compound & symmetry & system & method & result & experiment \\
\hline
CdPbP2 & I-42d & - & PET-OMAD-S (machine-learned potential) & lowest optical phonon at the zone centre (negative if imaginary) 49.15 cm⁻¹; mean linear thermal expansion coefficient at 300 K 2.866 10⁻⁶/K; mean Grüneisen parameter at 300 K 0.326; heat capacity at constant pressure at 300 K 92.52 J/(mol K); entropy at 298.15 K 146.84 J/(mol K) & - \\
PuAl3 & R-3m & - & r²SCAN & cohesive energy 3.89 eV/atom; states at Fermi level 0.77 per eV per atom; unenhanced Sommerfeld coefficient 7.24 mJ/(mol K²); density 7.01 g/cm³; formation energy with spin-orbit coupling -0.394 eV/atom & formation enthalpy -180.7 kJ/mol (9-layer polytype, solution calorimetry); PuAl3 (hexagonal, P63/mmc): density 6.894 g/cm³ (form stable below 1188 K, X-ray density) \\
CoGaAl2 & Cmcm & -2% biaxial strain parallel to (010) & PBEsol+DMFT & electronic heat capacity coefficient γ 3.764 mJ/(mol K²) & - \\
Mg3Zr & P4/nmm & - & r²SCAN & energy above hull 13 meV/atom; cohesive energy 2.70 eV/atom; states at Fermi level 0.55 per eV per atom; unenhanced Sommerfeld coefficient 5.16 mJ/(mol K²); density 2.99 g/cm³ & - \\
VPt3S8 & C2/m & - & PBEsol+DMFT & electronic heat capacity coefficient γ 47.04 mJ/(mol K²) & - \\
FeGe2 & I4/mcm & +1.5% uniaxial strain along [001], other dimensions held & PBEsol+DMFT & electronic heat capacity coefficient γ 31.62 mJ/(mol K²) & - \\
Sc12Cu6Ga & Im-3 & - & r²SCAN & energy above hull 45 meV/atom; cohesive energy 4.15 eV/atom; states at Fermi level 0.48 per eV per atom; unenhanced Sommerfeld coefficient 21.7 mJ/(mol K²); density 4.39 g/cm³ & - \\
InSb2Se3 & P-3m1 & - & r²SCAN+rVV10 & vibrational entropy (50 K) 51.0 J/(mol K); vibrational entropy (100 K) 118.2 J/(mol K); vibrational entropy (200 K) 208.8 J/(mol K); vibrational entropy (298 K) 266.4 J/(mol K); vibrational entropy (600 K) 369.0 J/(mol K); vibrational entropy (1000 K) 445.2 J/(mol K) & - \\
BaGeAs2 & I-42d & - & r²SCAN+rVV10 & isochoric heat capacity (50 K) 43.6 J/(mol K); isochoric heat capacity (100 K) 72.0 J/(mol K); isochoric heat capacity (200 K) 90.4 J/(mol K); isochoric heat capacity (298 K) 95.2 J/(mol K); isochoric heat capacity (600 K) 98.8 J/(mol K); isochoric heat capacity (1000 K) 99.2 J/(mol K) & - \\
Mg2SnS3 & P-3m1 & - & PET-OMAD-S (machine-learned potential) & lowest optical phonon at the zone centre (negative if imaginary) 79.11 cm⁻¹; mean linear thermal expansion coefficient at 300 K 17.18 10⁻⁶/K; thermal expansion coefficient across the c axis at 300 K 16.99 10⁻⁶/K; thermal expansion coefficient along the c axis at 300 K 17.56 10⁻⁶/K; mean Grüneisen parameter at 300 K 1.810; heat capacity at constant pressure at 300 K 143.34 J/(mol K) & - \\
La3CoO6 & Cmc21 & - & r²SCAN+U & isochoric heat capacity (50 K) 41 J/(mol K); isochoric heat capacity (100 K) 103 J/(mol K); isochoric heat capacity (200 K) 177 J/(mol K); isochoric heat capacity (298 K) 209 J/(mol K); isochoric heat capacity (600 K) 238 J/(mol K); isochoric heat capacity (1000 K) 245 J/(mol K) & - \\
Ca2As & I4/mmm & - & r²SCAN+rVV10 & vibrational entropy (50 K) 11.1 J/(mol K); vibrational entropy (100 K) 38.1 J/(mol K); vibrational entropy (200 K) 80.7 J/(mol K); vibrational entropy (298 K) 108.6 J/(mol K); vibrational entropy (600 K) 159.6 J/(mol K); vibrational entropy (1000 K) 197.4 J/(mol K) & - \\